DFT results

- stannite Cu2HgSnSe4 (I-42m): r²SCAN density ρ 6.410 g/cm³, mean NN distance 2.473 Å, a 5.864 Å, cell length c 11.48 Å, mean bond length between the Hg site and its 4 nearest neighbours 2.685 Å; vs experimental value: density = 6.45 g/cm³ (tetragonal), a = 5.829 Å (powder X-ray diffraction)
- CaYO2 (P4/mmm, no. 123): r²SCAN+rVV10 density ρ 4.94 g/cm³, E_compound − E_competing phases 110 meV atom⁻¹, cohesion energy 6.23 eV/atom, DOS(EF) 0.22 per eV per atom
- glassy Y2O3-doped ZrO2 (18.3 mol% Y2O3): r²SCAN+rVV10 (remark: a learned potential made the glass) density ρ 5.39 g/cm³
- FeTaO4 (Pmc21): r²SCAN density ρ 6.92 g/cm³, E_compound − E_competing phases 132 meV atom⁻¹, cohesion energy 6.37 eV/atom
- NbBO4 (I41/a, no. 88): r²SCAN density ρ 5.68 g/cm³, E_compound − E_competing phases 196 meV atom⁻¹, cohesion energy 6.60 eV/atom; vs experimental value: NbBO4 (zircon type, I41/amd): density = 5.27 g/cm³ (X-ray density)
- AuSbSe2 (C2/c, no. 15): r²SCAN+rVV10 density ρ 7.36 g/cm³, cohesion energy 3.19 eV/atom
- Ge2SSe3 (P-1, no. 2): rev-vdW-DF2 density ρ 5.070 g/cm³, mean NN distance 2.512 Å, a 6.495 Å, cell parameter along the b axis 7.129 Å, cell length c 7.130 Å, average bond length from Ge to its 6 closest atoms 2.547 Å
- Ba8Zn (Fmmm, no. 69): r²SCAN density ρ 3.58 g/cm³
- indium tungstate (Pbcn, no. 60): r²SCAN density ρ 5.07 g/cm³
- BaSrGa4 (F-43m, no. 216): r²SCAN density ρ 5.851 g/cm³, mean NN distance 3.099 Å, a 8.301 Å, mean bond length between the Ga site and its 6 nearest neighbours 2.935 Å
- Cs2Pb2Po(CO3)F2 (P-6m2): r²SCAN density ρ 6.24 g/cm³, E_compound − E_competing phases 30 meV atom⁻¹, cohesion energy 4.23 eV/atom
- Ca2GeVO6 (P21/c, no. 14): r²SCAN+U density ρ 4.70 g/cm³, E_compound − E_competing phases 60 meV atom⁻¹